First-principles data

DFT-r2SCAN run on Ge2MgSrZn (space group I-4m2, #119) finished: calculated band gap = 0.00 eV
r2SCAN+rVV10 run on HfTiO4 (hafnium titanate) (space group P21212, #18), (111) slab finished: surface energy = 1.47 J/m2
DFT-PBEsol run on NbPd2Zr3 (space group P4/mmm, #123) finished: volume = 18.5 Å³/atom
DFT-r2SCAN run on Sr3AgPtO6 (space group R-3c) finished: log moment slope with log volume = 0.60, hydrostatic bulk modulus = 110 GPa
AM05 run on B2CoNiSc (space group I-4m2, #119) finished: density of states within about 0.2 eV of the Fermi level = 0.409 states/eV per atom
HISS run on MoO3-II (space group P21/m), +3% biaxial strain in the (001) plane finished: calculated band gap = 4.37 eV [measured: unstrained MoO3 (orthorhombic alpha-MoO3, Pnma): band gap = 3.2 eV]
DFT-r2SCAN run on O6ScTaZr (space group P42nm, #102) (remark: without LO-TO splitting) finished: highest zone-center phonon = 830 cm-1
r2SCAN+rVV10 run on C18H32CdN6O6S2 (space group P-1, #2) finished: energy above hull = 156 meV/atom, cohesive energy = 4.43 eV/atom, density = 1.82 g/cm³
r2SCAN+rVV10 run on cubic dititanium carbide(111) surface finished: surface energy = 2.65 J/m2
r2SCAN+rVV10 run on melt-quenched amorphous Ti0.88Bi0.12O1.94 (remark: a learned potential made the glass; this method failed its lab check; its conductivities tend to be low) finished: Allen-Feldman thermal conductivity (600 K) = 1.30 W/(m K)
PBE0 run on cubic yttrium(III) oxide (space group Ia-3, #206), vacancy–F complex (VY–FO) finished: binding energy (positive if they attract) (F_O(+1) + v_Y(-3) → F_O–v_Y(-2)) = 1.50 eV
DFT-r2SCAN run on PtSi3Y2 (space group Fmmm, #69) finished: absorption of a small sphere in water (400 to 700 nm) = 12 μm²/μm³, absorption of a small sphere in water (700 to 1350 nm) = 6.1 μm²/μm³